DFT results

We ran GGA-PBEsol on Ti2CrIr2NiAl2 (space group P-4m2, No. 115) (remark: without LO-TO splitting) and found that its highest zone-center phonon frequency is 357 cm-1.

When ScAg3As2O8 (space group C2/m, No. 12) (pressure: 6 GPa) is calculated with GGA-PBEsol (remark: without LO-TO splitting), the highest zone-center phonon frequency is 842 cm-1.

When Ti2CoAl (space group I4/mmm, No. 139) is calculated with EAM (force field) (remark: doubtful: it relaxed to a cell whose proportions differ from the given one's by over 8%; without LO-TO splitting), the highest zone-center phonon frequency is 297 cm-1.

We ran HSE on Ir2B3 (space group P63/mmc) (remark: without LO-TO splitting) and found that its highest zone-center phonon frequency is 688 cm-1.

We ran HSE on TiTaAgAl (space group Pmmm, No. 47) (remark: without LO-TO splitting) and found that its highest zone-center phonon frequency is 307 cm-1.

We ran SevenNet-0 (machine-learned potential) on ZrFeCo4 (space group F-43m, No. 216) (remark: without LO-TO splitting) and found that its highest zone-center phonon frequency is 330 cm-1.

When Ra2LaPO6 (space group Fm-3m, No. 225) is calculated with SOGGA (remark: without LO-TO splitting), the highest zone-center phonon frequency is 733 cm-1.

We ran r²SCAN+rVV10 on La5AgTe8 (space group I-4, No. 82) (remark: has imaginary modes; without LO-TO splitting) and found that its highest zone-center phonon frequency is 140 cm-1.

We ran MACE-MPA-0 (machine-learned potential) on YAgO3 (space group R-3c, No. 167) (remark: without LO-TO splitting) and found that its highest zone-center phonon frequency is 528 cm-1.

We ran HSE on zinc-blende aluminum antimonide (uniaxially strained by +1% along [110]) (remark: without LO-TO splitting) and found that its highest zone-center phonon frequency is 320 cm-1. When unstrained AlSb (F-43m) is measured, the highest zone-centre phonon is 319 cm⁻¹ (infrared reststrahlen reflectivity).

When Nb2VAu (space group Ama2, No. 40) is calculated with SevenNet-0 (machine-learned potential) (remark: without LO-TO splitting), the highest zone-center phonon frequency is 204 cm-1.

When CdTiP2O8 (space group C2/m, No. 12) is calculated with MACE-MPA-0 (machine-learned potential) (remark: without LO-TO splitting), the highest zone-center phonon frequency is 1102 cm-1.

When LiSi2As3 (space group Imm2, No. 44) is calculated with SevenNet-l3i5 (machine-learned potential) (remark: without LO-TO splitting), the highest zone-center phonon frequency is 392 cm-1.

We ran r²SCAN on Hf2CoSn3 (space group Cmmm, No. 65) (remark: without LO-TO splitting) and found that its highest zone-center phonon frequency is 215 cm-1.

We ran GGA-PBEsol on ordered Mo0.5W0.5Ge2 (space group Cmmm, No. 65) (pressure: 6 GPa) (remark: without LO-TO splitting) and found that its highest zone-center phonon frequency is 283 cm-1.

When phenakite-type beryllium phosphorus nitride is calculated with r²SCAN (remark: without LO-TO splitting), the highest zone-center phonon frequency is 1190 cm-1.